Formula & Space group & System & Method & Remark & Bulk modulus [GPa] & observed \\
\hline
Fe$_{3}$Sb & Fm$\bar{3}$m & - & DFT-r2SCAN & - & 133 & - \\
Hf2ZrNi4As4 & Pm & - & DFT-r2SCAN & - & 149 & - \\
ReAlGe & P4/nmm & - & DFT-PBEsol & - & 205 & - \\
SrPt$_{3}$Zn$_{2}$ & P6/mmm & - & DFT-r2SCAN & - & 135 & - \\
BiSbS$_{2}$Te & Cm & - & PET-OMAD-S+D3(BJ) (machine-learned potential) & - & 47 & - \\
Hf$_{5}$NbFe$_{4}$ & P4/mmm & - & DFT-r2SCAN & - & 142 & - \\
BaCaPd$_{4}$ & F$\bar{4}$3m & - & DFT-r2SCAN & - & 90 & - \\
Ca$_{3}$AlN & Pm$\bar{3}$m & - & DFT-r2SCAN & - & 54 & - \\
Ti$_{6}$CoIn$_{2}$ & P$\bar{6}$2m & - & DFT-r2SCAN & - & 110 & - \\
HoSe2 & P4/nmm & - & r2SCAN+rVV10 & - & 88 & - \\
CaZr2SO8 & Cmmm & - & DFT-PBEsol & - & 196 & - \\
ScAu2Zn & Fm-3m & - & DFT-r2SCAN & - & 122 & - \\
Sc$_{3}$CSb & Cmmm & - & DFT-r2SCAN & - & 93 & - \\
Ru$_{2}$ZnSn & Fm$\bar{3}$m & - & DFT-r2SCAN & - & 203 & - \\
La$_{3}$Mg$_{7}$Ga$_{4}$ & C2/m & - & DFT-r2SCAN & - & 51 & - \\
TiMnFePt & F-43m & - & rVV10 & - & 173 & - \\
Zr$_{3}$C$_{2}$N & P$\bar{3}$m1 & - & DFT-r2SCAN & - & 240 & - \\
magnesium molybdate (MgMoO$_{4}$) & P$\bar{1}$ & without spin polarization & DFT-r2SCAN & - & 135 & - \\
Ti$_{2}$Si & I4/mmm & - & DFT-r2SCAN & - & 130 & - \\
3R-CuRhO$_{2}$ & - & - & DFT-r2SCAN & - & 184 & - \\
cesium tetradecahydrononaborate (CsB$_{9}$H$_{14}$) & P$\bar{1}$ & - & DFT-r2SCAN & - & 9 & - \\
γ′-Fe$_{3}$PtN & - & - & DFT-r2SCAN & - & 218 & - \\
Sr$_{3}$Ga$_{2}$O$_{6}$ & I4/mmm & - & DFT-r2SCAN & - & 126 & - \\
ScHf$_{2}$TaC$_{4}$ & P2/m & - & PET-OMAD-S (machine-learned potential) & - & 234 & - \\
Hg$_{3}$ZrSe$_{2}$Br$_{6}$ & P2$_{1}$/c & - & r2SCAN+rVV10 & - & 24 & - \\
Hg$_{3}$GeS$_{4}$ & P1 & - & r2SCAN+D3(BJ) & - & 43 & - \\
Heusler Rh2MnSn & Fm-3m & - & DFT-r2SCAN & - & 187 & - \\
rhodium monoarsenide (RhAs) & Pnma & - & r2SCAN+rVV10 & - & 179 & - \\
zircon-type erbium orthovanadate & - & - & DFT-r2SCAN & - & 150 & bulk modulus = 134 GPa (single crystal, single-crystal XRD in helium) \\
Sc$_{2}$SnP & R$\bar{3}$m & - & DFT-r2SCAN & - & 80 & - \\
Sc$_{2}$Ti$_{3}$N$_{4}$ & P$\bar{3}$m1 & - & PET-OMAD-S (machine-learned potential) & doubtful: the cell is unstable against strain in DFT & 196 & - \\
La$_{2}$NiAg & P2$_{1}$/m & - & DFT-r2SCAN & - & 52 & - \\